- C₄H₁₀NO₅Re in Pca2₁: r2SCAN+D3(BJ) cell parameter a 12.34 angstrom, length of lattice vector b 5.685 angstrom, lattice constant c 10.97 angstrom, density 2.920 g/cm³, mean NN distance 1.249 angstrom, shortest center-to-vertex distance in the H coordination polyhedron 1.031 angstrom [experimental value: a = 12.44, b = 5.748, c = 11.042 Å (100 K, diffraction, on the paper's own axes)]
- anglesite (PbSO4) in Pnma: DFT-r2SCAN (remark: has imaginary modes) most negative vibrational frequency of the lattice -21 cm⁻¹, upper limit of the phonon spectrum 1223 cm⁻¹, highest zone-center longitudinal optical phonon frequency 1223 cm⁻¹
- AgAlTeS in I212121: r2SCAN and r2SCAN+rVV10 (remark: has imaginary modes) ion-clamped dielectric constant 6.53, refractive index n 2.56, Δn 0.073, below-gap reflectance 0.191, electronic polarizability 15.6 Å³ per formula unit, highest longitudinal-optic (LO) polar mode frequency 455 cm⁻¹
- Th2ScB6C3 in P6/mmm: DFT-r2SCAN Fermi-level DOS projected onto Th 6d orbitals (per eV per Th atom) 0.17, Fermi-level DOS projected onto Th 5f orbitals (per eV per Th atom) 0.26, Fermi-level DOS projected onto Sc 3d orbitals (per eV per Sc atom) 0.49, Fermi-level DOS projected onto B 2p orbitals (per eV per B atom) 0.10, Fermi-level DOS projected onto C 2p orbitals (per eV per C atom) 0.19